{"formula": "monoclinic GeIBr2", "sg": "C2/m, no. 12", "xc": "r²SCAN+rVV10", "average volume per atom [Å3/atom]": 37.4}
{"formula": "TiSiO4", "sg": "F-43m", "xc": "r²SCAN", "average volume per atom [Å3/atom]": 20.5}
{"formula": "trigonal ZrVI6", "sg": "P-31m, no. 162", "case": "P = 8 GPa", "xc": "rVV10", "remark": "not the ground state", "average volume per atom [Å3/atom]": 29.4}
{"formula": "zinc blende strontium oxide", "sg": "F-43m, no. 216", "xc": "r²SCAN", "average volume per atom [Å3/atom]": 21.8, "expt.": "SrO (Fm-3m): volume = 17.19 Å³/atom (298 K, diffraction)"}